Computed values

With DFT-r2SCAN, we obtain for triclinic Nb3S5 [P1] an elastic constant (C45) of -1.2 GPa, an elastic constant (C46) of -0.4 GPa and an elastic constant (C56) of 9.4 GPa. Calculations on a W-for-Si substitution in silicon-nitrogen-oxygen glass (40 at.% Si, 40 at.% N and 20 at.% O) (arithmetic mean over sites) with DFT-HSE06 (remark: this method failed its lab check in oxides; a learned potential made the glass) yield a transition level above valence band (+2/+1) of 0.45 eV, a transition level below conduction band (+2/+1) of 4.23 eV, a transition level above valence band (+1/0) of 1.82 eV, a transition level below conduction band (+1/0) of 2.87 eV, a transition level above valence band (0/-1) of 3.18 eV and a transition level below conduction band (0/-1) of 1.51 eV. With r2SCAN+rVV10 shifted to the HSE06 gap, we obtain for tetragonal thallium monosulfide [I4/mcm] a calculated onset above band gap of 0.76 eV, an onset of direct absorption at 10 per μm of 2.34 eV, a direct absorption at 589 nm of 4.2 per μm and an efficiency of an ideal solar cell 0.5 μm thick by direct absorption of 12.9 %. With DFT-r2SCAN, we obtain for tetragonal AlNb2Ta [P4/mmm] a density of states within about 0.2 eV of the Fermi level of 0.596 states/eV per atom. With DFT-r2SCAN, we obtain for monoclinic OsInLi4O6 [C2] an electron mass (along b) of 3.5 m_e, an electron mass (at 16° from c) of 5.9 m_e and an electron mass (at 16° from the normal to the bc plane) of 12 m_e. With DFT-r2SCAN, we obtain for CaGa2As2O7 [R32] an isochoric specific heat at 298 K of 0.516 J/(g K). Calculations on tetragonal CoZr2 [I4/mcm] with DFT (LDA) yield a volume of 17.1 Å³/atom. Experiment gives it a volume of 18.62 Å³/atom (diffraction). With r2SCAN+rVV10, we obtain for K2LiHoCl6 [P21/c] a distance to the next valence band of 0.00 eV. Calculations on a Ge-for-As substitution (site 2 of 2) in monoclinic Al5As4Sb [Cm] (1 out of 12) with PET-OMat-S (machine-learned potential) yield a substitution energy of 1.46 eV. With PBEsol+DMFT at 600 K with a fixed double counting, we obtain for tetragonal CoFe8 [I4/mmm] a magnetic ions' share of the states at the poorer edge of the gap by DMFT, taken as 0 if there is no gap or a wide band sets it of 0.00 % and a mean lasting moment of the Fe atoms by DMFT of 1.93 μB. Calculations on monoclinic BaVO6As [P2_1/c] (T/K = 300) with DFT-r2SCAN yield a cubic forces at classical thermal displacements percent of harmonic of 15, a four phonon percent of heat carrying phonons scattering of 14 and a tunnelling percent of conductivity of 20. With r2SCAN+rVV10, we obtain for the (211) surface of tetragonal BiIn8 [I4/mmm] a surface energy of 0.53 J/m2. Calculations on AgYTe2 (001) [P-42_1m] covered by CaMoO4 (001) [I4_1/a] with r2SCAN+rVV10 with HSE06 band edges yield a valence offset (film less substrate) of -4.29 eV and a conduction offset (film less substrate) of -0.911 eV. Calculations on monoclinic FeMn2 [C2/c] with DFT-HSE06 yield a lowest optical phonon at the zone centre (negative if imaginary) of 62.58 cm⁻¹. With DFT-r2SCAN, we obtain for the 193Ir Mössbauer spectrum of trigonal VIrAgO6 [P-31c] an isomer shift against Ir metal (Ir) of 0.39 mm/s. Calculations on monoclinic AgPtSr2 [P2_1/m] with DFT-r2SCAN yield a states at the Fermi level per eV per atom of its element (Sr 4d) of 0.37, a states at the Fermi level per eV per atom of its element (Pt 5d) of 0.10 and a states at the Fermi level per eV per atom of its element (Ag 4d) of 0.020. With r2SCAN+rVV10, we obtain for tetragonal VTlK2Se4 [I-42m] a mean Bader basin volume (K) of 21.6 Å³, a mean Bader basin volume (Tl) of 31.1 Å³, a mean Bader basin volume (V) of 10.9 Å³ and a mean Bader basin volume (Se) of 37.7 Å³. Calculations on Na4UO5 [I4/m] with DFT-r2SCAN yield a mean phonon frequency (Na) of 212 cm-1, a mean phonon frequency (U) of 159 cm-1 and a mean phonon frequency (O) of 375 cm-1. With DFT-r2SCAN, we obtain for orthorhombic Mo2Ta3B6 [Cmmm] a shear modulus of 207 GPa, a Young's modulus of 509 GPa, a Poisson ratio of 0.23, a density of 11.7 g/cm³, a hydrostatic bulk modulus of 314 GPa and a universal anisotropy index of 0.18. Calculations on cubic NiO (nickel oxide) [Fm-3m] with DFT (LDA) yield a TO phonon at Γ of 371 cm⁻¹. As measured, it has a zone-centre TO phonon of 387 cm⁻¹ (298 K, neutron scattering). Calculations on K2Ti2Se5 [C2/c] with DFT-HSE06 yield a calculated least direct gap of 1.90 eV and a calculated band gap with spin-orbit coupling of 1.70 eV. With v2-sregTM, we obtain for trigonal Sn3V2S3Se7 [P3m1] a density of states within about 0.4 eV of the Fermi level of 0.460 states/eV per atom, a spin polarisation near the Fermi level of 67.81 % and a largest spin moment on one atom of 1.423 μB. Calculations on tetragonal Ir2CoTi3 [P4/mmm] with DFT-r2SCAN yield a colour CIELAB (L*) of 77, a colour CIELAB (a*) of 2, a colour CIELAB (b*) of 0.00 and a colour CIELAB (C*) of 2. With r2SCAN+rVV10, we obtain for monoclinic BiCe2Tl3Se6 [C2/m] an electron mass (along [10−1]) of 0.15 m_e, an electron mass (at 5° from [101]) of 0.50 m_e and an electron mass (along b) of 0.63 m_e. Calculations on orthorhombic Zn2TlLiO4 [Pmn2_1] with r2SCAN+rVV10 yield a net moment of 0.00 μB/atom. With r2SCAN + spin-orbit coupling, we obtain for hexagonal Sr3SbN [P6_3/mmc] a undoped conductivity over relaxation time (a, 600 K) of 2.8e-05 ×10¹⁸ per Ω m s, a undoped conductivity over relaxation time (a, 900 K) of 0.0023 ×10¹⁸ per Ω m s, a undoped conductivity over relaxation time (c, 600 K) of 8.1e-05 ×10¹⁸ per Ω m s and a undoped conductivity over relaxation time (c, 900 K) of 0.0072 ×10¹⁸ per Ω m s. Calculations on the (111) surface of cubic Ga4As3N [P-43m] (top layer 3 Ga, then As3N and, on the other side, top layer Ga, then As3N) with DFT-r2SCAN yield a mean surface energy of 0.90 J/m² and a mean tensile surface stress averaged over directions of 2.4 N/m. Calculations on CuScSnS3 [Pnma] with DFT-r2SCAN yield an energy of formation of -1.11 eV/atom. Calculations on interstitial Li in alpha-PbO2-type GeO2 [Pbcn] with r2SCAN with HSE06 band edges yield a transition level above valence band (+1/0) of 3.96 eV and a transition level below conduction band (+1/0) of 0.02 eV. Calculations on monoclinic UYTl2S4 [P2/m] with DFT-HSE06 yield a calculated least direct gap of 0.99 eV. With DFT-r2SCAN, we obtain for orthorhombic ReDy2C2 [Pnma] a unscreened plasma energy of free electrons of 2.55 eV, a least unscreened plasma energy over polarisations of 2.22 eV, a lowest plasmon of 17.28 eV, a sunlight absorbed by an opaque piece of 54 %, a daylight through a 10 nm film of 33 % and a width of hyperbolic range of 0.00 eV. Calculations on BaYAgSe3 [Cmcm] with r2SCAN+rVV10 and r2SCAN yield a strongest Raman line of 180 cm-1, a strongest Raman line percent of area of 26, a strongest Raman line efficiency of 220 ×10⁻⁹ per cm per sr, a total Raman efficiency of 840 ×10⁻⁹ per cm per sr and a mean electronic permittivity of 6.58.